## KPbIrH6 (F-43m)
GGA-PBEsol results
lowest Γ-point phonon frequency excluding acoustic modes (imaginary reported as negative): 52.61 cm-1
orientationally averaged electronic relative permittivity εr,∞: 5.564
direction-averaged n(0): 2.359
signed birefringence (nε − nω): 0.000

## orthorhombic AlYC (Cmcm, #63)
r2SCAN+rVV10 results
D(EF): 0.12 per eV per atom

## monoclinic Zn3SbI3 (Pm, #6)
r2SCAN+rVV10 shifted to the HSE06 gap results
computed energy difference ΔE (absorption onset minus band gap): 0.64 eV
optical absorption edge at 10 μm⁻¹ (direct transitions only): 3.08 eV
α_direct at λ = 589 nm: 0.41 per μm
photovoltaic efficiency limit of a 0.5 μm film from direct optical transitions: 14.4 %

## HgCdTe2 (100) [zincblende (110)]/CdAs2O6 (10-10)
r2SCAN+rVV10 with HSE06 band edges results
valence-band offset (HgCdTe2 minus CdAs2O6): 3.61 eV
conduction-band offset (HgCdTe2 minus CdAs2O6): -0.17 eV

## cubic InPdRuMg (F-43m, #216)
r²SCAN results
remark: without LO-TO splitting
ω_max(Γ): 276 cm-1

## trigonal SiBCP (P3m1, #156)
HSE results
computed minimum vertical gap between the valence and conduction bands: 4.08 eV
calculated density: 3.11 g/cm^3
signed distance to the hull of all other phases (positive above): 139 meV per atom

## monoclinic Ti10O13N3 (Cm, #8)
r²SCAN results
minimum plasma energy over polarizations: 0.69 eV
ratio of the two largest principal plasma energies (smaller/larger): 0.39
solar absorptivity of a planar surface: 60 %
plasmonic quality factor −ε1/ε2 at 555 nm: 0.00
optical reflectance for 555 nm light: 9 %

## trigonal ZrTl2F6 (P-3m1, #164)
r²SCAN results
lowest Γ-point phonon frequency excluding acoustic modes (imaginary reported as negative): 33.28 cm-1
orientationally averaged electronic relative permittivity εr,∞: 2.912
direction-averaged n(0): 1.706
signed birefringence (nε − nω): -0.036

## orthorhombic RhLaSi2 (Cmcm, #63)
r²SCAN results
lightness in the CIE L*a*b* color space: 74
a* value: -1
CIELAB b*: 4
C*: 4

## tetragonal Ru2FeScC (P4/mmm, #123)
r²SCAN results
magnetic moment per atom: 0.00 Bohr magnetons per atom

## tetragonal ordered Cd0.5Zn0.5O (P-4m2, #115), negative charge carriers (e⁻)
HSE06 + SOC results
absolute Seebeck coefficient S(T = 900 K) at doping level N = 1e+18 cm⁻³: -433 uV/K
absolute Seebeck coefficient S(T = 900 K) at doping level N = 1e+19 cm⁻³: -241 uV/K
absolute Seebeck coefficient S(T = 900 K) at doping level N = 1e+20 cm⁻³: -91 uV/K

## SrFe(SeO4)2 (P-1)
r2SCAN+U shifted to the HSE06 gap results
refractive index at 589 nm nearly normal to the ab plane: 1.83
589 nm refractive index along an indicatrix axis inclined at 20° to b: 1.88
refractive index at 589 nm in a direction 48° from the a axis: 1.89

## monoclinic ScO2 (C2/m, #12), +2.4% biaxial (001) strain at constant perpendicular cell length
GGA-PBEsol results
remark: doubtful: two programs disagree under PBEsol
E_strain: 15.53 meV per atom

## tetragonal Sn4Pd3La2Ge (P-4m2, #115)
r²SCAN results
lightness in the CIE L*a*b* color space: 78
a* value: 1
CIELAB b*: 3
C*: 3

## monoclinic PuNp2Li3Se6 (C2/m, #12)
HSE results
computed energy gap: 1.33 eV

## Sc2BiTe (P-6m2)
r²SCAN results
calculated density: 6.62 g/cm^3
signed distance to the hull of all other phases (positive above): -18 meV per atom
cohesion energy: 4.27 eV/atom
total DOS at the Fermi energy: 0.46 per eV per atom

## orthorhombic Cu10YBa (Pmmm, #47)
r²SCAN results
ε1 at 633 nm: -7.1
imaginary part of the relative permittivity at 633 nm: 9.6

## triclinic V6CuO15 (P1, #1)
r2SCAN+U results
C45: -3.3 GPa
C46: 4.5 GPa
C56: -4.5 GPa

## Sr6IrPt (Amm2)
r2SCAN+rVV10 results
computed Eg (with SOC): 0.00 eV

## monoclinic SiO2 (P2_1/c, #14), (100) plane strained biaxially by -0.75%
TASK results
hole effective mass (harmonic mean over directions): 2.882 m_0

## tetragonal Ir4PuB4 (P4_2/n, #86)
r²SCAN results
B-site Vzz: 1.36 ×10²¹ V/m²
ηQ(B): 0.70
B quadrupolar coupling magnitude: 1.33 MHz
highest NQR transition frequency for B: 0.719 MHz

## triclinic C38H8F20Mo2N2O8 (P-1, #2)
r2SCAN+rVV10 results
2p-projected electron count per C site in the occupied bands: 2.2
VBM-referenced center of mass of the occupied C 2p partial DOS: -6.78 eV
2p-projected electron count per O site in the occupied bands: 4.6
VBM-referenced center of mass of the occupied O 2p partial DOS: -5.58 eV
2p-projected electron count per F site in the occupied bands: 5.0
VBM-referenced center of mass of the occupied F 2p partial DOS: -7.68 eV

## C12H28NiP2Se4 (P21/c)
r2SCAN+rVV10 results
volume: 10.5 Å³/atom
experiment: volume = 10.85 Å³/atom (100 K, diffraction)

## hexagonal GaMn2NbC2 (P6_3/mmc, #194)
r²SCAN results
magnetic moment per atom: 0.00 Bohr magnetons per atom

## orthorhombic WUB4 (Cmmm, #65), +3% biaxial (001) strain at constant perpendicular cell length
PET-OMat-S (machine-learned potential) results
E_strain: 31.49 meV per atom
mean in-plane normal stress in the tension-positive convention: 15.05 GPa

## Ba2P2S6 (P21/c), As on S's site, site 4e at 0.31 0.53 0.25
r2SCAN+rVV10 with HSE06 band edges results
(+2/+3) charge transition level above the VBM: 0.24 eV
(+2/+3) charge transition level below the CBM: 4.06 eV
(+1/+2) charge transition level above the VBM: 0.39 eV
(+1/+2) charge transition level below the CBM: 3.91 eV
(0/+1) charge transition level above the VBM: 1.04 eV
(0/+1) charge transition level below the CBM: 3.26 eV

## VMn2Zn (P4/mmm)
r2SCAN+rVV10 results
remark: doubtful
average DOS within approximately ±0.4 eV of the Fermi level: 0.460 states/eV per atom
near-EF spin polarization: -0.43 %
largest local spin magnetic moment μ_spin: 3.485 μ_B

## melt-quenched amorphous GaInHfOx (Ga:In:Hf = 40:31:29)
r2SCAN+rVV10 results
remark: a learned potential made the glass; this method failed its lab check; its conductivities tend to be low
κAF(300 K): 0.787 W/(m·K)
α(300 K): 0.314 mm²/s

## hexagonal BeLa3SbS7 (P6_3, #173), T/K = 600
r²SCAN results
median mean free path Λ of thermal energy carriers: 13 nm
median phonon group velocity (heat-carrying modes): 2.1 km/s
median relaxation time of heat-carrying phonons: 5.2 ps

## monoclinic Sc8As4S3 (C2/m, #12)
r2SCAN with the coupling to phonons results
γ (r2SCAN): 22.64 mJ/(mol K²)

## orthorhombic Sc5Si2Te2 (Cmcm, #63)
r2SCAN, Reuss's bound at 300 K results
bulk modulus in the Reuss approximation at T = 300 K from the r2SCAN meta-GGA: 58.3 GPa

## monoclinic GaBr3 (P2_1/c, #14)
vdW-DF3-opt2 results
formation energy from the elements: -0.77 eV/atom
experiment: GaBr3 (phase not stated): formation enthalpy = -386.6 kJ/mol (298 K)